Simulation summary

| compound | space group | case | lab value | theory | remark | calculated band gap [eV] |
|---|---|---|---|---|---|---|
| trigonal Br₆KNaTe | P312 | - | - | HSE06 | - | 3.27 |
| monoclinic CoNb₂O₂₁P₆ | P2₁/c | - | - | HSE06 | - | 2.45 |
| TlYSe4 | I4/mcm | - | - | r²SCAN+rVV10 | - | 0.66 |
| NiₓCu₁₋ₓNb₂O₆ (x = 0.333) | Pbcn | statistically disordered mixed crystal | - | HSE06 | - | 3.41 |
| rhombohedral S₂SnZn | R3m | +1.5% (0001) biaxial strain | - | LC-ωPBE | - | 5.79 |
| cubic GeH₆K₂ | Fm-3m | - | - | HSE06 | - | 1.93 |
| orthorhombic yttrium oxyfluoride | Fddd | - | YOF (R-3m): band gap 7.2 eV (powder) | r2SCAN | - | 5.57 |
| cubic GaMo₄NiS₈ | F-43m | - | - | HSE06 | - | 0.00 |
| Li4BeH6 | Cc | - | - | HSE06 | - | 5.67 |
| triclinic C₁₄H₁₄Mn₂N₂O₁₆P₂ | P-1 | - | - | HSE06 | - | 1.99 |
| AuCoSe2 | P63/mmc | on the lattice of AuCoS2 | - | PBEsol | - | 0.00 |
| monoclinic AgBiS₃Sr | P2₁/m | - | - | HSE06 | - | 1.90 |
| monoclinic HoO₆TaTi | P2₁/c | - | - | HSE06 | 4f levels left out | 5.17 |
| orthorhombic SiSr₂Zn₅ | Cmcm | - | - | r2SCAN | - | 0.00 |
| Ba3SrO4 | R3m | - | - | r²SCAN0 | - | 4.44 |
| orthorhombic CoGa₂ | Fddd | - | - | PBEsol | - | 0.00 |
| WSi2N4 | P-6m2 | - | - | DD-RSH-CAM with spin-orbit coupling | - | 3.05 |
| C8H15N3O3S | P-1 | - | - | HSE06 | - | 4.22 |
| MgHg4S5 | I-4m2 | - | - | HISS | - | 1.37 |
| columbite-type cadmium metavanadate | - | - | - | HSE06 | - | 3.70 |
| AgAlTe2 | I-42d | - | band gap 2.27 eV | AM05 | - | 1.13 |
| SrCaGa2 | Amm2 | (010) surface, 8.2 Å film | - | HSE06 | - | 0.00 |
| CaY2PuN4 | P2/m | - | - | HSE06 | - | 0.57 |
| cubic B₃InN₄ | P-43m | +2% biaxial strain parallel to (111), zero out-of-plane strain | - | RS-DDH | - | 4.68 |
| tetragonal Cu₂GeTe₄Zn | I-42m | - | - | HSE06 | - | 0.49 |
| monoclinic CsGaHgSe₃ | C2/c | - | - | r²SCAN+rVV10 | - | 1.48 |
| cubic Cl₁₂Cs₇Np₃O₆ | I-43d | - | - | HSE06 | - | 0.00 |
| La3In2Al | P-3m1 | - | - | optPBE-vdW | - | 0.00 |
| orthorhombic SiTa | Pnma | ε_[001] = +1%, uniaxial | - | HSE06 | - | 0.00 |
| monoclinic CuLa₂O₅Y | P2₁/m | - | - | r2SCAN | - | 2.93 |
| Nd3Ni2Al5 | P4/mbm | - | - | r2SCAN | 4f levels left out | 0.00 |
| orthorhombic ordered Ga₀.₅Al₀.₅BP₂ | Amm2 | at the lattice parameters of GaAlB₂As₄ | - | HSE06 | - | 1.76 |